{"compound": "V₂B₃ (vanadium boride)", "space_group": "#63", "system": "dilute-limit Ir incorporation", "method": "r2SCAN meta-GGA", "remark": "it replaces V; with a chemical potential of -1.53 eV for the replaced atom", "enthalpy of solution from the pure element [eV]": 0.46}
{"compound": "intermetallic Ba₄ZnBi₈", "space_group": "#25", "method": "r²SCAN+rVV10", "DOS(EF) (with SOC) [per eV per atom]": 0.40}
{"compound": "KSc2NbO6", "space_group": "C2/m", "method": "r²SCAN+D3(BJ)", "remark": "doubtful: it includes the strain energy of another functional's geometry", "formation enthalpy [eV/atom]": -3.21}
{"compound": "CrTi₂NbN₄ (chromium titanium niobium nitride)", "space_group": "#8", "system": "parallel spins", "method": "HSE06 hybrid DFT", "theoretical electronic band gap [eV]": 0.00}
{"compound": "amorphous HfO2", "system": "Zr on Hf's site, mean over sites", "method": "HSE06 hybrid DFT", "remark": "this method missed its lab check; a learned potential made the glass; only 3 of 6 sites gave a value", "vertical CTL (-1 → 0) vs. VBM [eV]": 3.88, "EC − Et, vertical transition -1 → 0 [eV]": 1.80}
{"compound": "P42/nmc ZrO2(001) on Pnnm RuP2(101)", "method": "r²SCAN+rVV10", "work per unit area to separate the interface into two free surfaces [J/m2]": 1.32, "shortest interfacial contact distance [angstrom]": 1.70, "interface dipole [eV]": -0.65}
{"compound": "Rb3AgNi2Cl9", "space_group": "P-3m1", "method": "r²SCAN+U", "cell volume per atom [Å³ per atom]": 24.2}
{"compound": "scheelite-type CaZnF₄", "system": "evaluated at temperature T = 300 K", "method": "r2SCAN meta-GGA", "frequency at 50% cumulative lattice thermal conductivity for 100 nm grains [1/cm]": 68, "frequency at 90% cumulative lattice thermal conductivity for 100 nm grains [1/cm]": 248}
{"compound": "Sr₂CrN₃ (strontium chromium nitride)", "space_group": "#2", "system": "self-trapped hole polaron", "method": "r2SCAN meta-GGA", "EST [eV]": 0.28, "Et − Ev [eV]": 0.67, "strain energy of the distorted lattice [eV]": 0.39}
{"compound": "Ba₂PrRuO₆ (barium praseodymium ruthenium oxide)", "space_group": "#225", "method": "r2SCAN meta-GGA", "formation enthalpy [eV/atom]": -2.62}
{"compound": "ordered Cd₀.₂₅Zn₀.₇₅S", "space_group": "#8", "method": "GGA-PBEsol", "theoretical largest spacing between adjacent energy levels near the Fermi level [eV]": 1.703, "theoretical E_gap (HOMO-LUMO) [eV]": 1.703, "observed": "Cd0.25Zn0.75S (alloy, P63mc): band gap = 3.2 eV (film, optical absorption)"}
{"compound": "B1 H4 Na1", "space_group": "#137", "system": "silicon atom occupying a boron lattice site (SiB)", "method": "r²SCAN with HSE06 band edges", "remark": "further charges may be stable", "charge-state transition level (+/-) referenced to the VBM [eV]": 5.16, "charge-state transition level (+/-) under the CBM [eV]": 2.46}